Simulation summary

[PET-MAD-S 1.6 (machine-learned potential)] AgAu (P4/nmm, #129): formation energy = -0.03 eV/atom [experiment: Ag0.5Au0.5 (alloy, Fm-3m): formation enthalpy -0.95 kcal/mol (solid solution)]
[r2SCAN] Ni2YSb2 (P4/nmm, #129), antimony-121 Mössbauer spectra: mean isomer shift against InSb = 1.39 mm/s
[r2SCAN] ZnAl2O4 spinel (Fd-3m): field gradient Vzz (Zn) = 0.00 ×10²¹ V/m², field gradient Vzz (Al) = -0.88 ×10²¹ V/m², field gradient's asymmetry (Al) = 0.00, quadrupole coupling size (Al) = 3.12 MHz, highest NQR line (Al) = 0.936 MHz, field gradient Vzz (O) = 1.57 ×10²¹ V/m²
[r2SCAN] Ga5AgTi4 (P4/mmm, #123): mean interband ε2 from 800 to 2500 nm = 26
[HSE06] SrSi6N8 (Imm2, #44): electronic permittivity = 4.19, refractive index = 2.05, birefringence = 0.051, reflectance below the gap = 0.118, electronic polarisability = 21.7 Å³ per formula unit
[HSE06] tetragonal double perovskite barium yttrium tantalate, potassium substitutional on barium: transition level above valence band (+1/-1) = 0.54 eV, transition level below conduction band (+1/-1) = 4.52 eV
[TPSS] Ti2VAu (Ama2) (remark: doubtful: it includes the strain energy of another functional's geometry): energy relative to the P42/mmc structure = -11.57 meV/atom
[r²SCAN+rVV10] C15H19ClN2Pd (P-1, #2): electron density of states mass = 10 m_e, effective density of conduction states at 300 K = 8.2e+20 per cm³, distance to the next conduction band = 0.16 eV, hole density of states mass = 17 m_e, effective density of valence states at 300 K = 1.7e+21 per cm³, distance to the next valence band = 0.67 eV
[r²SCAN+rVV10 shifted to the HSE06 gap] C16H20ClNO2 (P-1, #2): refractive index at long wavelengths = 1.71, electronic permittivity = 2.92, refractive index at 589 nm = 1.74, birefringence at long wavelengths = 0.206, birefringence at 589 nm = 0.236, Abbe number = 31
[r2SCAN] amorphous Ta51Nb40Bi9 oxide (remark: a learned potential made the glass): static dielectric constant = 19.915
[r2SCAN] Pb3LiNa3O8 (R-3m, #166): electron density of states mass = 0.33 m_e, effective density of conduction states at 300 K = 4.8e+18 per cm³, distance to the next conduction band = 2.05 eV, hole mass = 8.8 m_e, hole density of states mass = 13 m_e, effective density of valence states at 300 K = 1.2e+21 per cm³
[r²SCAN with spin–orbit coupling] CaScO(BO3) (Pnma), electrons: Seebeck coefficient at 900 K (doping 1e+18 per cm³) = -766 μV/K, Seebeck coefficient at 900 K (doping 1e+19 per cm³) = -568 μV/K, Seebeck coefficient at 900 K (doping 1e+20 per cm³) = -370 μV/K, Seebeck coefficient at 900 K (doping 1e+21 per cm³) = -176 μV/K
[PBEsol] caesium hexafluoroaluminate (I4/m, #87): volume = 19.6 Å³/atom [experiment: Cs3AlF6 (Fm-3m): volume 20.26 Å³/atom (diffraction)]
[r2SCAN] CuAuCdGeTe4 (I-4): lowest optical phonon at the zone centre (negative if imaginary) = 26.48 cm⁻¹
[r²SCAN+rVV10] Ba4Pt2I (R-3m): wavelength (dip in reflectance) = 460 nm, reflectance (dip in reflectance) = 12 %
[HSE06] MgLiPSe4 (I-4, #82): calculated band gap = 2.66 eV
[r2SCAN] Ru3Co (20-21) surface (P63/mmc, #194): surface energy = 2.89 J/m2
[r2SCAN] Ni6FeCr (P4/mmm, #123) (remark: metallic, and in good metals electrons carry most of the heat): bulk over shear modulus = 1.95, longitudinal sound speed = 6.14 km/s, transverse sound speed = 3.39 km/s, mean sound speed = 3.78 km/s, Debye temperature = 506 K, minimum lattice thermal conductivity = 1.5 W/(m K)
[HSE06] Sc2Cu2Ba3O5S2 (I4/mmm, #139): electronic permittivity = 4.94, refractive index = 2.22, birefringence = 0.082, reflectance below the gap = 0.144, electronic polarisability = 31.6 Å³ per formula unit
[r2SCAN] Ir2Mo (Cmcm, #63): interband ε2 (0.5 eV) = 50, interband ε2 (0.75 eV) = 29, interband ε2 (1 eV) = 31, interband ε2 (1.25 eV) = 36, interband ε2 (1.5 eV) = 37, interband ε2 (2 eV) = 39
[r2SCAN] VW4Cr3 (P4/mmm): mean Bader basin volume (V) = 9.9 Å³, mean Bader basin volume (W) = 17.1 Å³, mean Bader basin volume (Cr) = 10.8 Å³
[r2SCAN] CuPt7Ca2P3 (I-4m2, #119): formation energy = -0.85 eV/atom
[HSE06] ThTe4 (I422, #97): calculated least direct gap = 1.15 eV, calculated band gap with spin-orbit coupling = 0.24 eV
[r2SCAN] Ti2InC (R3m): volume = 15.0 Å³/atom
[r2SCAN] Ti2Pd2Au2InAl (P-4m2): electrons per atom (filled shells, In 5s) = 1.2, band centre from the Fermi level (filled shells, In 5s) = -6.59 eV, electrons per atom (filled shells, In 5p) = 2.6, band centre from the Fermi level (filled shells, In 5p) = -3.43 eV, electrons per atom (filled shells, Al 3p) = 2.6, band centre from the Fermi level (filled shells, Al 3p) = -3.74 eV
[r2SCAN] Al2GaAgSc4 (R-3m, #166): elastic constant (C11) = 163 GPa, elastic constant (C12) = 52.0 GPa, elastic constant (C13) = 34.4 GPa, elastic constant (C33) = 181 GPa, elastic constant (C44) = 33.3 GPa, elastic constant (C14) = -29.9 GPa
[r2SCAN] Ta2RhCu (P4mm): formation energy = -0.25 eV/atom
[r2SCAN] non-crystalline Cu64Y23Ti13 (remark: a learned potential made the glass): density = 6.69 g/cm³
[HSE06] Li3AsO4·8H2O (P1, #1): calculated least direct gap = 6.52 eV, calculated band gap with spin-orbit coupling = 6.47 eV
[r²SCAN+rVV10] C15H16O4S (P-1, #2): field gradient Vzz (S) = 7.79 ×10²¹ V/m², field gradient's asymmetry (S) = 0.12, quadrupole coupling size (S) = 13.1 MHz, highest NQR line (S) = 6.55 MHz
[OFR2] ZnAgCaSi2 (I-4m2, #119): calculated band gap = 0.00 eV
[r2SCAN] In3RuLa2 (P63/mmc, #194): wavelength (dip in reflectance) = 400 nm, reflectance (dip in reflectance) = 48 %